DFT results

crystal  space group  case  theory  remark  result  experiment
Cr-Rh-Cu-Ga compound CrRh4CuGa2  P4/mmm  at 7.5 GPa  HSE  -  cell volume per atom 12.9 Å³ per atom  -
Bi(0001) on Si2N2O(010) (sinoite structure)  -  -  r2SCAN+rVV10  -  separation between the metal and substrate slabs 2.21 Å  -
potassium uranium sulfide KUS3  Pnma  -  r2SCAN with independent particles and HSE06's gap, at 589 nm  -  birefringence at 589 nm (if below the direct band gap) 0.193; index of refraction at λ = 589 nm (if hν is below the direct bandgap) 2.56  -
Ca-La-Zn compound CaLa3Zn2  P4/mmm  -  r²SCAN  -  asymptotic Curie temperature 24 K  -
Y-Ru-Ga compound Y2Ru3Ga4  Fmmm  -  r²SCAN  -  cell volume per atom 18.0 Å³ per atom  -
YCrO4  I41/amd  -  revTPSS  -  net magnetic moment μ 0.17 Bohr magnetons per atom  -
vanadium molybdenum arsenide VMoAs4  Cm  (010)-oriented surface, 9.8 Å film  BEEF-vdW  doubtful: it includes the strain energy of another functional's geometry  γ_surf 1.38 J/m^2  -
Ba-Mg-Ir-Ga compound BaMgIrGa2  P4/mmm  -  r²SCAN  metallic, and in good metals electrons carry most of the heat  B/G ratio 1.79; longitudinal sound velocity 4.32 km s⁻¹; sound velocity vT (shear mode) 2.44 km s⁻¹; average sound velocity 2.72 km s⁻¹; ΘD 282 K; κph,min 0.62 W m⁻¹ K⁻¹  -
titanium platinum silicide TiPt5Si  P4/mmm  -  r²SCAN  -  incompressibility 247 GPa  -
KEu2TaO6  C2/m  -  r²SCAN  -  distance to the convex hull 2 meV atom⁻¹; atomisation energy per atom 6.06 eV atom⁻¹; ρ_calc 7.07 g/cm³; formation energy per atom including spin-orbit coupling -3.051 eV atom⁻¹  -
tungsten aluminum oxide WAlO4  P21/c  -  BEEF-vdW  -  cell volume per atom 10.5 Å³ per atom  WAlO4 (C2/m): volume = 9.78 Å³/atom (diffraction)
iron rhodium selenide FeRhSe2  P-4m2  two-dimensional crystal, 1 layer  rVV10  -  energy of cleavage 0.50 J/m^2  -
CuZn2AlSe4  I-42m  Cu and Zn on each other's sites, charge: 0  r²SCAN  -  total energy change on exchanging the positions of two nearby atoms 0.28 eV  -
C14H14ClN  P-1  -  HSE  -  calculated energy gap 3.81 eV  -
GaAlSbAs  R3m  free carriers (electrons)  HSE06 with spin–orbit coupling  -  Seebeck coefficient S at T = 900 K and doping concentration 1e+18 cm⁻³ -66 uV/K; Seebeck coefficient S at T = 900 K and doping concentration 1e+19 cm⁻³ -106 uV/K  -
Ta4Nb4Pt  I4/mmm  -  r²SCAN  -  calculated energy gap 0.00 eV  -
Pr6N3S4Br  Pnma  -  HSE  4f levels left out  calculated minimum direct energy gap 2.38 eV  -
titanium germanide Ti2Ge  P4/nmm  -  r²SCAN  metallic, and in good metals electrons carry most of the heat  κe (Wiedemann–Franz, 300 K) 18 W m⁻¹ K⁻¹; B/G ratio 2.23; longitudinal sound velocity 6.04 km s⁻¹; sound velocity vT (shear mode) 3.20 km s⁻¹; average sound velocity 3.58 km s⁻¹; ΘD 420 K; κph,min 1.1 W m⁻¹ K⁻¹  -
Th2Al2Se  R-3m  -  r2SCAN+rVV10  -  ε1 at 633 nm -2.3; dielectric loss factor ε″ at 633 nm wavelength 14  -
Hg2Ge2AsP3  C2  -  r2SCAN with spin–orbit coupling  The undoped crystal's own electrons and holes change the coefficient by 10 μV/K or more up to 10¹⁸ per cm³ at 300 K, up to 10¹⁹ at 600 K and up to 10¹⁹ at 900 K, and the second set's often at heavier doping and lower temperature too. Those values, of which some even have their sign reversed, hang on the gap, and on giving electrons and holes the same relaxation time. r2SCAN usually makes a gap too narrow. HSE06 gives these bands a gap of 0.49 eV  Seebeck coeff. (intrinsic, 3rd most conductive direction, 300 K) -153 uV/K; Seebeck coeff. (intrinsic, 3rd most conductive direction, 600 K) -94 uV/K; Seebeck coeff. (intrinsic, 3rd most conductive direction, 900 K) -74 uV/K  -
ZnSnSbAs  Cc  free carriers (electrons)  HSE06 with spin–orbit coupling  -  Seebeck coefficient S at T = 600 K and doping concentration 1e+18 cm⁻³ -240 uV/K; Seebeck coefficient S at T = 600 K and doping concentration 1e+19 cm⁻³ -159 uV/K; Seebeck coefficient S at T = 600 K and doping concentration 1e+20 cm⁻³ -122 uV/K  -
zirconium niobium carbide Zr5NbC6  C2/m  -  r²SCAN  -  E_form -0.96 eV atom⁻¹  -
yttrium iridium germanide Y3Ir2Ge2  Pbcm  -  r²SCAN  -  yttrium 4d occupation number per atom 2.0; normalized first moment of the occupied Y 4d projected density of states about EF -2.58 eV; iridium 5d occupation number per atom 8.1; normalized first moment of the occupied Ir 5d projected density of states about EF -3.02 eV; germanium 4s occupation number per atom 1.3; normalized first moment of the occupied Ge 4s projected density of states about EF -9.35 eV  -
calcium cerium titanium oxide Ca3CeTi4O12  Pm  -  HSE  -  calculated energy gap for one spin direction 2.31 eV  -